Computed values

r2SCAN+U predicts that Ag<sub>6</sub>F<sub>12</sub>Ni (R-3) has a net magnetization of 0.11 μB/atom.
r2SCAN+rVV10 predicts that CeAuBr6 (C2/m) has a conduction-band effective mass of 3.40 m₀.
r2SCAN predicts that Ir<sub>2</sub>MgSi<sub>2</sub> (P4/nmm) has a Fermi-level density of states g(E<sub>F</sub>) in the presence of SOC of 0.25 per eV per atom and an atomisation energy per atom including spin-orbit effects of 5.46 eV atom⁻¹.
BEEF-vdW gives AsCaP<sub>3</sub>Pd<sub>2</sub> (Imm2) (biaxially strained by +2.4% in the (001) plane, cell otherwise fixed) a lowest Γ-point phonon frequency excluding acoustic modes (imaginary reported as negative) of 18.29 cm-1.
r2SCAN predicts that Au<sub>4</sub>Ba<sub>2</sub>GaSn<sub>3</sub> (P-4m2) has an average QTAIM charge of Ba of 1.31 e, an average QTAIM charge of Au of -0.97 e, an average QTAIM charge of Ga of 0.27 e and an average QTAIM charge of Sn of 0.33 e.
r2SCAN gives CuPd<sub>4</sub>Ti (C2/m) a CIELAB lightness of 83, an a* of 0.00, a yellowness (b*) of -3 and a CIE 1976 a,b chroma of 3.
r2SCAN gives CrCu<sub>3</sub>O<sub>6</sub> (R-3) a mean onsite force constant of the copper atoms of 238 N/m, a mean onsite force constant of the chromium atoms of 220 N/m and a mean onsite force constant of the oxygen atoms of 175 N/m.
r2SCAN+rVV10 predicts that BrClFNp (R3m) has a 6d orbital population per Np atom (occupied states) of 1.1, a barycentre of the filled part of the Np 6d band referenced to the valence band edge E<sub>v</sub> of -4.81 eV, a 5f orbital population per Np atom (occupied states) of 4.2, a barycentre of the filled part of the Np 5f band referenced to the valence band edge E<sub>v</sub> of -0.15 eV, a 4p orbital population per Br atom (occupied states) of 5.3 and a barycentre of the filled part of the Br 4p band referenced to the valence band edge E<sub>v</sub> of -2.84 eV.
r2SCAN+rVV10 gives As<sub>3</sub>In<sub>2</sub>K<sub>3</sub> (Cmce) a hole effective mass along [010] of 2.6 m₀, an a-axis hole mass m<sub>h</sub>,a of 3.2 m₀ and a m<sub>h</sub>* (∥ c) of 4.9 m₀.
r2SCAN+rVV10 predicts that Cl<sub>8</sub>InPaTl<sub>2</sub> (P2/m) has an average QTAIM charge of Tl of 0.75 e, an average QTAIM charge of In of 0.84 e, an average QTAIM charge of Pa of 2.65 e and an average QTAIM charge of Cl of -0.62 e.
r2SCAN+U gives O<sub>6</sub>SrW<sub>2</sub> (C2/m) (absolute temperature 300 K) a κ<sub>L</sub> of 4.7 W/mK, a κ<sub>L</sub> (isotopically pure) of 4.7 W/mK, a lattice thermal conductivity κ<sub>L</sub> for 100 nm grains of 3.5 W/mK, a thermal diffusivity α (lattice only) of 2.1 mm²/s, a constant-volume heat capacity of 2.19 MJ/(m³ K) and a C<sub>v</sub>-weighted anharmonic phonon linewidth as % of frequency of 2.1.
r2SCAN gives Eu<sub>3</sub>Ga<sub>4</sub>Ge<sub>6</sub> (C2/m) an elastic constant C<sub>11</sub> of 103 GPa, an elastic constant C<sub>12</sub> of 46.0 GPa, an elastic constant C<sub>13</sub> of 26.9 GPa, an elastic constant C<sub>22</sub> of 115 GPa, an elastic constant C<sub>23</sub> of 40.2 GPa and an elastic constant C<sub>33</sub> of 105 GPa.
r2SCAN+U predicts that sodium manganese trifluoride (R3c) has a conduction-band effective mass of 0.56 m₀.
r2SCAN predicts that LaY15Sc4 (P4/mmm) has a La 5d contribution to N(E<sub>F</sub>) in states per eV per La atom of 0.68, a La 4f contribution to N(E<sub>F</sub>) in states per eV per La atom of 0.10, an Y 4d contribution to N(E<sub>F</sub>) in states per eV per Y atom of 0.79 and a Sc 3d contribution to N(E<sub>F</sub>) in states per eV per Sc atom of 0.90.
r2SCAN+rVV10 gives Tl3Mg2NpSe6 (C2/m) a computed minimum direct band gap of 0.54 eV.
r2SCAN with HSE06 band edges gives a missing gallium atom in CdCuGaS<sub>3</sub> (Cm) (under the most favorable growth conditions for the defect) (remark: further charges may be stable) a defect formation energy at mid-gap of 1.40 eV.
a dielectric-dependent hybrid + spin-orbit coupling gives AgTaO3/Sr0.5Ca0.5Hf0.5Sn0.5O3 on AgTaO3(001) a valence band lineup (AgTaO<sub>3</sub> measured from Sr<sub>0.5</sub>Ca<sub>0.5</sub>Hf<sub>0.5</sub>Sn<sub>0.5</sub>O<sub>3</sub>) of 1.238 eV, a computed band gap of AgTaO<sub>3</sub> of 3.324 eV and a computed band gap of Sr<sub>0.5</sub>Ca<sub>0.5</sub>Hf<sub>0.5</sub>Sn<sub>0.5</sub>O<sub>3</sub> of 7.022 eV.
r2SCAN+rVV10 predicts that CmHBr<sub>2</sub> (P6<sub>3</sub>/mmc) (absolute temperature 600 K) has a median heat-carrier speed in the most thermally conductive direction of 1.8 km s⁻¹ and a median phonon scattering time for heat-carrying modes in the direction of best heat conduction of 8.0 ps.
r2SCAN predicts that DyMnSi (Pnma) has a largest local spin moment inside an atomic sphere, neglecting 4f moments of 3.62 Bohr magnetons and a ΔE (lowest non-altermagnetic order minus lowest altermagnetic order) of -36 meV per magnetic atom.
r2SCAN gives Co<sub>8</sub>Hf<sub>3</sub>Mn (R3m) a volumetric mass density of 11.1 g/cm³.
r2SCAN+rVV10 gives ordered In<sub>0.25</sub>Ga<sub>0.75</sub>Se (P3m1) an enthalpy of formation of -0.66 eV atom⁻¹.
PBEsol gives HfNbGe2 (Imm2) an enthalpy of formation of -0.26 eV atom⁻¹.
r2SCAN+rVV10 gives B<sub>2</sub>F<sub>8</sub>Ge (C2) an in-plane electron effective mass of 1.9 m₀, an electron DOS effective mass of 1.8 m₀, an effective conduction band density of states (300 K) of 6.2e+19 per cm³, a spacing of the two lowest CBs of 1.08 eV, a hole effective mass m<sub>h</sub>* of 5.7 m₀ and an effective hole mass in the layer plane of 5.7 m₀.
r2SCAN gives Sc3In (Pm-3m) a cell volume per atom of 23.2 Å³/atom. When Sc3In (P63/mmc) is measured, the volume is 23.13 Å³/atom (diffraction).
r2SCAN predicts that Ta5NbRu4 (C2/m) has an enthalpy of formation of -0.34 eV atom⁻¹.
r2SCAN+rVV10 gives a ZrSiSe contact to single-layer α-In<sub>2</sub>Se<sub>3</sub> (octahedral In down) an unrelaxed W<sub>sep</sub> of 0.305 J/m2, an interface distance d of 3.186 Å, a WF of the contact of 4.870 eV and a ΔE<sub>vac</sub> on adding the sheet of -0.908 eV.
HISS gives lithium hexafluoroplatinate(IV) (P4<sub>2</sub>/mnm) a computed lowest direct bandgap of 6.002 eV.
rev-vdW-DF2 gives Al<sub>5</sub>As<sub>2</sub>Bi<sub>2</sub>N (R3m) (at the lattice parameters of Al<sub>5</sub>NAs<sub>2</sub>Sb<sub>2</sub>) a density of states within about 0.2 eV of the Fermi energy of 0.194 states/eV per atom.
r2SCAN gives K2B6H6 (Fm-3m) a K RMS displacement per axis at 298 K of 0.160 Å, a B RMS displacement per axis at 298 K of 0.152 Å and a H RMS displacement per axis at 298 K of 0.233 Å.
BEEF-vdW gives silver tungsten sulfide (I-42m) (remark: doubtful: it relaxed to a cell whose proportions differ from the given one's by over 8%; without LO-TO splitting) a highest phonon wavenumber at q = 0 (without LO–TO splitting) of 432 cm-1.
r2SCAN+D4 predicts that arsenic telluride (Cmc2<sub>1</sub>) has an enthalpy of formation of 0.07 eV atom⁻¹. In experiments on As2Te3 (C2/m), the formation enthalpy is -37.656 kJ/mol (298.15 K).
r2SCAN gives Ag<sub>2</sub>Au<sub>8</sub>Ca (C2/m) a 450 nm reflectance of 47 %, a 550 nm reflectance of 71 %, a 633 nm reflectance of 79 % and a 650 nm reflectance of 80 %.